NiAs-type PtSn: theory against experiment

Density
- expt.: 13.18 g/cm³ (niggliite, nickeline group)
- calculated, rev-vdW-DF2: 12.69 g/cm³
- calculated, r2SCAN+rVV10: 12.95 g/cm³
- calculated, PBE: 12.47 g/cm³
- calculated, r2SCAN: 12.84 g/cm³
- calculated, PBEsol: 13.01 g/cm³

Heat capacity at 300 K
- expt.: 50.2 J/(mol K) (heat capacity, 298.15 K)
- calculated, PBEsol: 49.76 J/(K mol PtSn)
- calculated, PET-OMAD-S (machine-learned potential): 49.26 J/(K mol PtSn)

Formation energy
- expt.: -117 kJ/mol, or -0.607 eV/atom (formation enthalpy, NiAs type, 298 K)
- expt.: -117.2 kJ/mol, or -0.6071 eV/atom (formation enthalpy, 298 K, direct calorimetry)
- calculated, PBEsol: -0.6 eV/atom
- calculated, r2SCAN: -0.607 eV/atom
- calculated, rVV10: -0.552 eV/atom
- calculated, PET-OMat (a learned potential that was trained on PBE), at its own relaxed structure and not DFT's: -0.581 eV/atom
- calculated, HSE06: -0.713 eV/atom
- calculated, vdW-DF3-opt2: -0.56 eV/atom
- calculated, TM: -0.603 eV/atom
- calculated, MS0: -0.684 eV/atom
- calculated, BEEF-vdW: -0.528 eV/atom
- calculated, revPBE+D3: -0.533 eV/atom
- calculated, HSE06+D3: -0.724 eV/atom
- calculated, PBE: -0.567 eV/atom
- calculated, PBE+D3: -0.56 eV/atom
- calculated, LDA: -0.597 eV/atom